DFT results

SnAg2La (Fm-3m, No. 225) / r²SCAN / real relative permittivity (n² − k²) at 633 nm -7.0 / imaginary part of the dielectric function at 633 nm 17
BeZnS2 (Pna21, No. 33) / r²SCAN / elastic tensor component C44 42.4 GPa / elastic tensor component C55 41.1 GPa / elastic tensor component C66 49.7 GPa
BiSn2La4 (I-42d, No. 122) / r²SCAN / principal EFG component V_zz at the Bi site 19.1 ×10²¹ V/m² / EFG asymmetry (Bi) 0.00 / abs(C_Q) for Bi 195 MHz / highest pure quadrupole resonance frequency of bismuth 32.4 MHz
Hg4BeSe5 (I-4, No. 82), +1.6% biaxial strain in the (100) plane / r2SCAN+D3(BJ) / calculated electronic band gap 0.0 eV
Sr3TeS2 (Immm), S vacancy, in the growth that favours it most / r2SCAN+rVV10 with HSE06 band edges (remark: further charges may be stable) / E_f(q = +2, E_F = E_VBM) -2.89 eV / E_f(q = +1, E_F = E_VBM) -1.87 eV / E_f(q = 0, E_F = E_VBM) 0.35 eV
AlRu2Ge (Pmma, No. 51) / r²SCAN / formation energy per atom -0.5 eV/atom
TaSi2(0001) (P6422) on top of GeTe(111) (Fm-3m) / r2SCAN+rVV10 (remark: this method failed a lab check: work of separation) / work per unit area to separate the interface into two free surfaces 1.55 J m-2
NbO2 (I41/amd) / r²SCAN / elastic modulus (E) 258 GPa
Sn3AgSr3 (C2/m, No. 12) / r²SCAN / ω_p 2.26 eV / RMS Fermi velocity 4.87 ×10⁵ m/s / ρλ 49.2 ×10⁻¹⁶ Ω m² / minimum plasma frequency 1.22 eV / max. plasma freq. 3.11 eV / ρλ along the most favorable axis 28.6 ×10⁻¹⁶ Ω m²
Lu3ScO6 (R-3) / r²SCAN / elastic shear modulus 75.3 GPa / elastic modulus (E) 196 GPa / Poisson's ratio 0.30 / density 8.27 g cm⁻³ / incompressibility K 167 GPa / A^U 0.22
Mo3B2 (P4/mbm, No. 127), at 300 K / r²SCAN / third- to second-order force ratio F_3/F_2 in percent at classical thermal displacements 11 / Γ_4ph as a percentage of Γ_total for heat-carrying phonons 4 / Wigner coherence term as a percentage of total κ_L 0.00
CoTiS3O12 (Cc, No. 9) / r2SCAN+U / number of 3d electrons per cobalt atom in filled states 7.1 / VBM-referenced center of mass of the occupied Co 3d partial DOS -2.15 eV / number of 3d electrons per titanium atom in filled states 1.9 / VBM-referenced center of mass of the occupied Ti 3d partial DOS -4.92 eV / number of 3p electrons per sulfur atom in filled states 1.2 / VBM-referenced center of mass of the occupied S 3p partial DOS -6.98 eV
MoCa2BaO6 (R-3, No. 148) / r²SCAN / elastic tensor component C11 190 GPa / elastic tensor component C12 74.8 GPa / elastic tensor component C13 38.3 GPa / elastic tensor component C33 112 GPa / elastic tensor component C44 28.8 GPa / elastic tensor component C14 3.5 GPa
Ti2CsCl7 (P21/m, No. 11), at 300 K / r2SCAN+U+rVV10 / cutoff frequency for 50% of the phonon heat transport in 100 nm grains 38 cm^-1 / cutoff frequency for 90% of the phonon heat transport in 100 nm grains 296 cm^-1
LaSiP3 (P21/c) / r²SCAN / electron effective mass m_n* (density of states) 0.60 m_0 / conduction band effective density of states N_c at 300 K 1.2e+19 per cm³ / splitting between the lowest and second-lowest conduction bands 0.20 eV / effective mass of holes 0.78 m_0 / density of states effective mass of holes 2.4 m_0 / effective density of states at the valence band edge at 300 K 9.1e+19 per cm³
SrGeV2O8 (C2/c) / r²SCAN / average phonon frequency of the Sr atoms 119 cm^-1 / average phonon frequency of the Ge atoms 268 cm^-1 / average phonon frequency of the V atoms 426 cm^-1 / average phonon frequency of the O atoms 456 cm^-1
Ta3LaSr2O11 (Immm, No. 71) / r²SCAN / volume 14 Å³ per atom; vs experiment: volume 13.71 Å³/atom (diffraction)
hcp cadmium (P63/mmc, No. 194) / OFR2 / elastic modulus C33 45.0 GPa / elastic modulus C44 16.7 GPa / elastic modulus C66 39.7 GPa; vs experiment: C33 51.3 GPa (hcp, single crystal), C44 20.25 GPa (single crystal, 300 K), C66 37.4 GPa (hcp, single crystal, 298 K)
InSbTe3 (Pnma, No. 62) / r2SCAN+rVV10 / elastic tensor component C44 11.2 GPa / elastic tensor component C55 4.5 GPa / elastic tensor component C66 17.5 GPa
CrOCl (chromium(III) oxychloride) (Pmmn, No. 59) / r2SCANh / spin magnetic moment of Cr 2.46 Bohr magnetons
half-Heusler lithium zinc arsenide / r²SCAN / isochoric specific heat capacity (298 K) 0.460 J/g·K
diamond cubic silicon, N_i–Sn_Si center / HSE / pairing energy (Sn_Si^0 + N_i^+1 → (Sn_Si–N_i)^+1, positive if bound) 0.52 eV / pairing energy (Sn_Si^0 + N_i^0 → (Sn_Si–N_i)^0, positive if bound) 0.40 eV / pairing energy (Sn_Si^0 + N_i^-1 → (Sn_Si–N_i)^-1, positive if bound) 0.21 eV
In7P2As2Sb3 (R3m, No. 160), +2.4% uniaxial strain along [0001] / GGA-PBEsol / softest optical mode frequency at q = 0 (negative if unstable) 21.73 cm^-1
Y3ONS2 (C2/m, No. 12), at 600 K / r²SCAN / cutoff frequency for 50% of the phonon heat transport in 100 nm grains 79 cm^-1 / cutoff frequency for 90% of the phonon heat transport in 100 nm grains 189 cm^-1